First-principles data

C1 O4 Si1 (space group C2221) by RPBE => calculated band gap 6.64 eV
Ba2 O6 Po1 Ti1 (space group R3) by DFT-HSE06 => calculated band gap 3.45 eV
3C-SiC (space group F-43m), ε = +2.4% along [110], all other strain components zero by HSE06@PBE => calculated band gap 2.12 eV; vs experiment: unstrained SiC (cubic, F-43m): band gap = 2.39 eV (300 K)
TaW2 (space group P-3m1), (10-10) surface, 11.8 Å film by revPBE => calculated band gap 0.00 eV
scheelite-type PbMoO4 by PBE0@PBE => calculated band gap 4.50 eV
B2 Ga2 K2 O7 (space group P321) by DFT-HSE06 => calculated band gap 5.76 eV
NaYF4 (space group P4/nbm) by DFT-HSE06 => calculated band gap 9.34 eV
matlockite-type BaIF (space group P4/nmm) by DFT-HSE06 => calculated band gap 4.92 eV
O5 Sb1 Ta1 (space group I4mm), at a pressure of 6 GPa by DFT-r2SCAN => calculated band gap 2.57 eV
Ag3InSe2I2 (space group P-4m2) by r2SCAN+rVV10 => calculated band gap 0.54 eV
F5 K1 Rb4 (space group I4/m) by DFT-r2SCAN => calculated band gap 6.43 eV
rock-salt AgBr (space group Fm-3m), at 2 GPa by PBE+D3(BJ) => calculated band gap 0.67 eV; vs experiment: AgBr (Fm-3m) at ambient pressure: band gap = 2.68 eV (indirect)
Br1 Cl2 In1 Rb2 (space group P4/nmm) by DFT-HSE06 => calculated band gap 2.55 eV
beta-As2Te3 by vdW-DF3-opt2 => calculated band gap 0.08 eV; vs experiment: As2Te3 (amorphous): optical gap = 0.83 eV (300 K, liquid quenched)
CsAu (space group Pm-3m), -2.4% uniaxial strain along [001] by DFT-r2SCAN => calculated band gap 1.28 eV; vs experiment: unstrained CsAu (Pm-3m): optical gap = 2.6 eV (optical absorption)
Re1 Si1 Ti1 (space group P-62m) by DFT-PBE => calculated band gap 0.00 eV
CdAs2 (space group I4122), -2.4% biaxial strain in the (001) plane, other dimensions held by B3LYP => calculated band gap 1.31 eV; vs experiment: unstrained CdAs2 (tetragonal, I4122): band gap = 1.0 eV
Cd1 Ge1 O5 Si1 (space group C2/c) by DFT-HSE06 => calculated band gap 4.54 eV
Al1 H1 S1 (space group P3m1) by HSE06+D3 => calculated band gap 4.08 eV
Ag3Hf2F14 (space group C2/m) by DFT-PBE => calculated band gap 0.33 eV
K2 O6 Sb1 Ta1 (space group Fm-3m), at a pressure of 9 GPa by DFT-PBE => calculated band gap 2.86 eV
Na2 O4 Te1 (space group Imma) by DFT-HSE06 => calculated band gap 3.07 eV
Ag1 F6 In1 Rb2 (space group I4/m) by DFT-HSE06 => calculated band gap 4.08 eV
Al2 Mg1 S4 (space group Imma) by DD-RSH-CAM => calculated band gap 3.09 eV; vs experiment: Al2 Mg1 S4 (Pnma): optical gap = 4.33 eV (at 13 K, by optical absorption, on a single crystal)